Computed values

r²SCAN+rVV10 predicts that glassy Ti-Zr-O (cation ratio Ti:Zr = 71:29) (remark: a learned potential made the glass; this method failed its lab check; its conductivities tend to be low) has a Allen-Feldman thermal conductivity (100 K) of 0.492 W/(m K), a Allen-Feldman thermal conductivity (150 K) of 0.727 W/(m K), a Allen-Feldman thermal conductivity (200 K) of 0.901 W/(m K), a Allen-Feldman thermal conductivity (250 K) of 1.03 W/(m K), a Allen-Feldman thermal conductivity (400 K) of 1.23 W/(m K) and a Allen-Feldman thermal conductivity (500 K) of 1.29 W/(m K).

r²SCAN predicts that monoclinic YScPt2Sb2 [Pm] has a distance to the next valence band of 0.00 eV.

v2-sregTM gives monoclinic BeMg3S4 [Cm] a hole mass (harmonic mean over directions) of 0.730 m_e.

r²SCAN predicts that pararammelsbergite (nickel diarsenide) has a density of 7.21 g/cm³, an energy above competing phases of -53 meV/atom, a cohesive energy of 3.73 eV/atom and a states at Fermi level of 0.14 per eV per atom. In the lab, it shows a density of 7.2 g/cm³ (pararammelsbergite, 298 K).

r²SCAN gives rhombohedral Li2CdGeBr6 [R3] a mean electron mass of 0.94 electron masses.

HSE06+D3 gives Cu2ZnIn2S5 [Cm] a calculated least direct gap of 1.32 eV, a density of 4.75 g/cm³ and an energy above competing phases of 12 meV/atom.

r²SCAN gives Co2Pt7 [Fmmm] a log moment slope with log volume of -0.54 and a hydrostatic bulk modulus of 237 GPa.

r²SCAN+U predicts that rhombohedral CoHPO4·H2O [R-3] has a magnetisation of 0.12 T.

r²SCAN+U gives rhombohedral BaCo3V2O8(OH)2 [R-3m] an electron density of states mass of 11 m_e, an effective density of conduction states at 300 K of 9.7e+20 per cm³, a distance to the next conduction band of its spin of 0.00 eV, a hole mass of 8.6 m_e, a hole density of states mass of 7.8 m_e and an effective density of valence states at 300 K of 5.5e+20 per cm³.

r²SCAN+SOC gives monoclinic CsPHS3 [Cm] a valence spin splitting of 0.00 meV and a conduction spin splitting of 0.00 meV.

r²SCAN gives hexagonal AlTa3S6 [P63/mcm] an electrons per atom (filled shells, Al 3p) of 1.7, an electrons per atom (filled shells, Ta 5d) of 4.0, a band centre from the Fermi level (filled shells, Ta 5d) of -3.99 eV, an electrons per atom (filled shells, S 3p) of 4.5 and a band centre from the Fermi level (filled shells, S 3p) of -5.06 eV.

r²SCAN predicts that cubic LaPd4Ag [F-43m] has a bulk modulus of 126 GPa.

r²SCAN predicts that Co4ZnAl5 [P4/mmm] has a resistivity times mean free path along worst axis of 55.3 ×10⁻¹⁶ Ω m².

r²SCAN predicts that tetragonal RuRh4In5 [P4/mmm] has a colour CIELAB (L*) of 75, a colour CIELAB (a*) of 1, a colour CIELAB (b*) of 2 and a colour CIELAB (C*) of 2.

r²SCAN gives monoclinic Zn2MnPd2O8 [C2/m] (temp. 600 K) a cubic forces at classical thermal displacements percent of harmonic of 20, a four phonon percent of heat carrying phonons scattering of 15 and a tunnelling percent of conductivity of 9.

HSE06 gives a N(O) center (next to 1 Mg, 2 Sn and 1 Zn) in monoclinic MgZn3Sn2O8 [C2/m] (site fraction 1/16) a calculated gap between filled and empty levels of 1.797 eV, a net spin moment of the cell of 1 μB and a largest spin moment on one atom of 0.574 μB.

r²SCAN predicts that MoRu5Si4 [P4/mmm] has an energy of formation of -0.55 eV per atom.

r²SCAN predicts that hexagonal Hf6RuGa2 [P-62m] has a field gradient Vzz (Ru) of 16.2 ×10²¹ V/m², a field gradient's asymmetry (Ru) of 0.00, a quadrupole coupling size (Ru) of 180 MHz, a highest NQR line (Ru) of 53.9 MHz, a field gradient Vzz (Ga) of 10.1 ×10²¹ V/m² and a field gradient's asymmetry (Ga) of 0.00.

r²SCAN gives BeZnSi2As4 [I-4] a distance to the next valence band of 0.00 eV.

PBEsol gives cubic Ni2BeSi [Fm-3m] a net moment of 0.00 μB per atom.

r²SCAN gives orthorhombic Sr2Pt2Al [Immm] a field gradient Vzz (Sr) of -6.71 ×10²¹ V/m², a field gradient's asymmetry (Sr) of 0.39, a quadrupole coupling size (Sr) of 49.5 MHz, a highest NQR line (Sr) of 8.14 MHz, a field gradient Vzz (Al) of 3.32 ×10²¹ V/m² and a field gradient's asymmetry (Al) of 0.40.

r²SCAN+rVV10 gives CrTeBr [P3m1] a mean electron mass of 1.20 electron masses.

r²SCAN+SOC predicts that p-type carriers in tetragonal Cd3BeTe4 [I-42m] has a highest power factor over relaxation time (300 K) of 5.9 ×10¹⁰ W/(m K² s), a highest power factor over relaxation time (600 K) of 17 ×10¹⁰ W/(m K² s) and a highest power factor over relaxation time (900 K) of 31 ×10¹⁰ W/(m K² s).

r²SCAN+D4 predicts that orthorhombic arsenic [Cmce] has a volume of 23.7 Å³ per atom. As measured, it has a volume of 22.13 Å³/atom (diffraction).

r²SCAN and HSE06 gives hexagonal Nd3NiAlS7 [P63] (remark: signs depend on the cell's orientation) a piezoelectric strain coefficient (d14) of -1.2 pC/N, a piezoelectric strain coefficient (d15) of 2.7 pC/N, a piezoelectric strain coefficient (d31) of 8.6 pC/N and a piezoelectric strain coefficient (d33) of -22.0 pC/N.

r²SCAN gives tetragonal Sr2MgIr3As4 [P-4m2] a calculated band gap with spin-orbit coupling of 0.00 eV.

HSE06+SOC gives p-type carriers in rhombohedral niobium(III) oxide [R-3] a Seebeck coefficient at 900 K (doping 1e+18 per cm³) of 229 μV/K, a Seebeck coefficient at 900 K (doping 1e+19 per cm³) of 239 μV/K, a Seebeck coefficient at 900 K (doping 1e+20 per cm³) of 224 μV/K and a Seebeck coefficient at 900 K (doping 1e+21 per cm³) of 73 μV/K.

r²SCAN+rVV10 gives rhombohedral Na2BaSrBr6 [R3] an energy of formation of -2.15 eV per atom.

r²SCAN+rVV10 predicts that triclinic C16H14ClNO4 [P-1] has an electron density of states mass of 8.2 m_e, an effective density of conduction states at 300 K of 5.9e+20 per cm³, a distance to the next conduction band of 0.22 eV, a hole mass of 17 m_e, a hole density of states mass of 12 m_e and an effective density of valence states at 300 K of 1e+21 per cm³.

r²SCAN gives a (123)-oriented orthorhombic Mg3Ag2Ga9 surface [Immm] a work function of 4.20 eV.

r²SCAN predicts that cubic Zr2Co21B6 [Fm-3m] has a colour CIELAB (L*) of 81, a colour CIELAB (b*) of 6 and a colour CIELAB (C*) of 6.

r²SCAN gives tetragonal TiZn2Sn [P4/mmm] an absorption of a small sphere in water (400 to 700 nm) of 11 μm²/μm³ and an absorption of a small sphere in water (700 to 1350 nm) of 5.4 μm²/μm³.